Calculated properties

According to r²SCAN+rVV10, trigonal CsPbMgCl₆ in P312, no. 149 has a net magnetization of 0.0 μ_B/atom. According to r²SCAN, cubic CeN(111) surface in Fm3̄m, no. 225 (outermost layer a half-occupied layer of N, subsurface Ce) has a shift of the outer N atoms toward the vacuum, relative to the slab midplane of -0.65 angstrom. At the r²SCAN+rVV10 level, trigonal K₆Tl₃Cl₁₄ in P3, no. 143 shows a largest local spin moment inside an integration sphere of 0.21 Bohr magnetons. According to r²SCAN, monoclinic FeRh₂Ir₈ in C2/m, no. 12 (remark: metallic, and in good metals electrons carry most of the heat) has a B/G of 1.70, a speed of longitudinal sound waves of 5.53 km/s, a shear wave velocity of 3.17 km/s, a Debye velocity of 3.53 km/s, a Debye temperature of 436 K and a glass limit of κ_lat of 1.1 W m-1 K-1. According to r²SCAN+rVV10, monoclinic K₃U₂VTe₆ in C2/m, no. 12 has a 3p orbital population per K atom (occupied states) of 6.0, a centre of gravity of the occupied K 3p states with respect to the top of the valence band of -14.68 eV, a 6d orbital population per U atom (occupied states) of 2.2, a 5f orbital population per U atom (occupied states) of 3.0, a centre of gravity of the occupied U 5f states with respect to the top of the valence band of -0.64 eV and a 3d orbital population per V atom (occupied states) of 3.7. According to r²SCAN+rVV10, rhombohedral Na₉RhSi₆O₁₈ in R3c, no. 161 has a formation energy of -2.5 eV per atom. At the r²SCAN+rVV10 level, an I4₁md NbAs(001)/Fm3̄m Cu(100) stack, coincidence cell 2 shows a shortest nearest-neighbour distance across the interface of 2.42 angstrom. At the r²SCAN+rVV10 level, an ultrathin sheet of MnPt₂Se₆ shows a computed largest gap near EF of 0.795 eV and a computed energy gap between occupied and unoccupied states of 0.795 eV. According to r²SCAN+rVV10, a-Si₀.₁B₀.₂N₀.₃H₀.₄ (mass density 1.727 g cm⁻³) (remark: a learned potential made the glass) has a glass-limit thermal conductivity at 300 K from Cahill's formula of 1.4 W m-1 K-1, a Cahill–Pohl κ_min(T → ∞) of 1.7 W m-1 K-1, a longitudinal sound velocity of 6.49 km/s and a transverse speed of sound of 3.59 km/s. According to GGA-PBEsol, orthorhombic GaBiSe₄ in Cmmm, no. 65 has a volume of 27 Å³/atom. At the r²SCAN level, monoclinic Sc₃Co₆In₂Ga in C2/m, no. 12 shows an electronic density of states near the Fermi level (within about 0.4 eV) of 0.416 states/eV per atom. At the r²SCAN level, 15R-ZnS shows an elastic stiffness C11 of 128 GPa, an elastic stiffness C12 of 58.9 GPa, an elastic stiffness C13 of 44.9 GPa, an elastic stiffness C33 of 151 GPa, an elastic stiffness C44 of 29.9 GPa and an elastic stiffness C14 of 2.6 GPa. At the DFT-LDA level, orthorhombic MnFePtNi₅ in Amm2, no. 38 (remark: doubtful: it includes the strain energy of another functional's geometry) shows a formation energy of 0.0 eV per atom. According to r²SCAN+rVV10, trigonal CrTe₂ in P3̄m1, no. 164 has a volume of 26 Å³/atom. According to vdW-DF, LaIrAl2 in R3m has an electronic density of states near the Fermi level (within about 0.2 eV) of 0.693 states/eV per atom and an average band velocity magnitude at EF of 3.747 10⁵ m/s. At the r²SCAN+U level, monoclinic Ni₂IrO₅ in Cc, no. 9 shows a density ρ of 7.74 g/cc and an energy relative to competing phases of 70 meV per atom. According to r²SCAN, monoclinic La₃Y₁₃O₂₄ in C2, no. 5 has a powder d_eff of 0.49 pm/V, a largest nonlinear optical coefficient d with fundamental and second harmonic polarised in the same direction of 0.79 pm/V and a Miller coefficient of 0.022 pm/V. According to r²SCAN+U, trigonal NiAlIrO₆ in P3̄1c, no. 163 has a Ni quadrupolar asymmetry parameter ηQ of 0.00 and an Al quadrupolar asymmetry parameter ηQ of 0.00. At the r²SCAN+D4 level, BiSeBr in Pnma shows a computed band gap of 1.9 eV. As measured, it has a band gap of 1.5 eV (experimental value quoted from Springer Materials). According to r²SCAN with HSE06 band edges, a Mg vacancy defect in trigonal Mg₃Nb₆O₁₁ in P3̄m1, no. 164 (site 1a at 0 0 0, in the growth that favours it most) (remark: further charges may be stable) has a formation energy (charge -2, Fermi level at VBM) of 2.64 eV. According to r²SCAN, orthorhombic SrRhO₃ in Cmcm, no. 63 has a log-log slope of magnetic moment versus volume of 0.07 and an incompressibility K of 163 GPa. At the HSE level, orthorhombic Cu₂HgPbSe₂Te₂ in Fmm2, no. 42 shows an electronic density of states near the Fermi level (within about 0.2 eV) of 0.099 states/eV per atom. At the r²SCAN with HSE06 band edges level, antisite Bi on the vanadium sublattice in tetragonal scheelite BiVO₄ (remark: further charges may be stable) shows a zero-phonon line energy E_ZPL for capture of a hole by the defect with charge -1 of 1.67 eV, a relaxation energy for hole capture in charge state -1 of 0.73 eV, a mean energy of the phonons coupled to hole capture by a centre of charge -1 of 67 meV, a lower bound on the electron–phonon coupling strength (Huang–Rhys S) for hole capture at defect charge -1 of 10.9 and a luminescence peak if a centre of charge -1 captures a hole radiatively of 0.94 eV. According to r²SCAN, cubic Y₂Rh₆BC in Fm3̄m, no. 225 has a dω/dP of the highest-frequency phonon of 5.1 cm-1/GPa, a Grüneisen parameter γi of the highest-wavenumber mode of 1.67, a lowest Grüneisen parameter among modes from 50 cm-1 upward of 0.9 and a bulk modulus of 203 GPa. At the GGA-PBEsol level, tetragonal Nb₂RhCo in P4/mmm, no. 123 shows a bulk modulus K of 235 GPa. According to r²SCAN, Ta2NiRh in P4mm has a bulk modulus K of 234 GPa. At the r²SCAN level, orthorhombic Ni₅AlSi₂ in Pbam, no. 55 shows a color coordinate L* of 79, an a* of -3, a CIE b* of 12 and a CIELAB chroma C* of 13. According to optB86b-vdW, 3R-Nb₂CS₂ has a volume of 16 Å³/atom. Experiment gives it a volume of 15.76 Å³/atom (diffraction). At the r²SCAN + SOC level, hexagonal Ti₂Sn in P6₃/mmc, no. 194 (remark: The undoped crystal's own electrons and holes change the coefficient by 10 μV/K or more up to 10²¹ per cm³ at 300 K, up to 10²¹ at 600 K and up to 10²¹ at 900 K, and the second set's often at heavier doping and lower temperature too. Those values hang on the overlap, and on giving electrons and holes the same relaxation time. HSE06 gives these bands no gap) shows an intrinsic charge-carrier density (ni, 300 K) of 2.2e+20 cm⁻³, an intrinsic charge-carrier density (ni, 600 K) of 5.9e+20 cm⁻³ and an intrinsic charge-carrier density (ni, 900 K) of 1.2e+21 cm⁻³. At the r²SCAN level, orthorhombic ZrFeIr in Imma, no. 74 shows a net magnetization of 0.0 μ_B/atom. At the r²SCAN level, tetragonal HoPS₄ in I4₁/acd, no. 142 shows an effective mass of electrons of 1.70 m_0. At the r²SCAN+U level, tetragonal InGaNpCl₆ in P4₂nm, no. 102 shows a net magnetization of 0.0 μ_B/atom.